DFT results

## triclinic C6H16Cl6N4O4Re (P-1, triclinic)
r²SCAN+rVV10 results
formation energy: -0.6 eV per atom

## Zr5AlSn3 (P63/mcm)
r2SCAN results
formation energy: -0.7 eV per atom

## orthorhombic HgCl2 (Pnma, orthorhombic)
B3LYP results
remark: it relaxed far from the starting structure
formation energy: -0.7 eV per atom
expt.: formation enthalpy = -224.3 kJ/mol (orthorhombic)

## rhombohedral ZnYLi4P3 (R3m, rhombohedral)
r²SCAN+rVV10 results
formation energy: -1.0 eV per atom

## Fe4MnPd2Ni (P4/mmm)
MACE-MPA-0 (machine-learned potential) results
formation energy: 0.0 eV per atom

## NaPdNpSe3 (P21/m)
r²SCAN+rVV10 results
formation energy: -1.2 eV per atom

## tetragonal ZnAgCd2Ba (I4mm, tetragonal)
PBEsol results
formation energy: -0.2 eV per atom

## trigonal TiCuS2 (P3m1, trigonal)
r2SCAN results
formation energy: -1.1 eV per atom

## tetragonal Al2NiFe (P4/mmm, tetragonal)
SCAN results
remark: doubtful: it includes the strain energy of another functional's geometry
formation energy: -0.6 eV per atom
expt.: AlFe0.5Ni0.5 (alloy, Pm-3m): formation enthalpy = -89 kJ/mol, or -0.4612 eV/atom (high-temperature direct synthesis calorimetry)

## ZrV3 (Fm-3m)
LDA results
formation energy: 0.2 eV per atom

## Sr2CdBi2 (Cmc21)
SevenNet-l3i5+D3(BJ) (machine-learned potential) results
remark: doubtful: it relaxed to a cell whose proportions differ from the given one's by over 8%
formation energy: -0.7 eV per atom

## tetragonal SnZrSe4 (I-4, tetragonal)
PBEsol results
formation energy: -0.6 eV per atom

## Mg2Pd3Ga9 (C2/c)
r2SCAN results
formation energy: -0.3 eV per atom

## orthorhombic ordered BeS0.2Te0.8 (Imm2, orthorhombic)
PBEsol results
formation energy: -0.5 eV per atom

## trigonal VAl2F9 (P-3m1, trigonal)
r²SCAN+U results
formation energy: -3.6 eV per atom

## tetragonal CoSr2O2Cl2 (I4/mmm, tetragonal)
r²SCAN+U results
formation energy: -2.5 eV per atom

## monoclinic SnY2Te4 (C2/m, monoclinic)
r²SCAN+rVV10 results
formation energy: -1.2 eV per atom

## trigonal Re2Zn4Te3O20 (P-3, trigonal)
r²SCAN+rVV10 results
formation energy: -1.4 eV per atom

## trigonal FrInSe2O8 (P-3, trigonal)
r2SCAN results
formation energy: -1.2 eV per atom

## CuIn2PSe2 (I-4m2)
r²SCAN+rVV10 results
formation energy: -0.5 eV per atom

## BaNbSbO6 (P-31c)
r2SCAN results
formation energy: -2.6 eV per atom

## trigonal Mg6Sc2N (P-31m, trigonal)
r2SCAN results
formation energy: -0.5 eV per atom

## MgAg2SnTe4 (P-42m)
SevenNet-l3i5 (machine-learned potential) results
formation energy: -0.3 eV per atom

## CdHfZn4 (P6/mmm)
rev-vdW-DF2 results
remark: doubtful: it includes the strain energy of another functional's geometry
formation energy: -0.2 eV per atom

## CdI2-type MnI2
PBE results
formation energy: -0.4 eV per atom
expt.: formation enthalpy = -59.3 kcal/mol (298 K)

## cubic Mg3SbN (Pm-3m, cubic)
r2SCAN results
formation energy: -0.8 eV per atom

## tetragonal ZnK2Cl4 (I4/mmm, tetragonal)
BEEF-vdW results
formation energy: -1.7 eV per atom

## orthorhombic Al6Co5Mn (Cmmm, orthorhombic)
r2SCAN results
formation energy: -0.5 eV per atom

## Li2TlPBr6 (R-3)
PBEsol results
formation energy: -1.0 eV per atom

## zinc-blende CuCl (F-43m, cubic)
r2SCAN results
formation energy: -0.5 eV per atom
expt.: formation enthalpy = -137.2 kJ/mol

## trigonal ZrP2O6Cl2 (P-3m1, trigonal)
MS0 results
remark: doubtful: it includes the strain energy of another functional's geometry
formation energy: -2.5 eV per atom

## Co3Rh (Pmm2)
r2SCAN results
formation energy: 0.0 eV per atom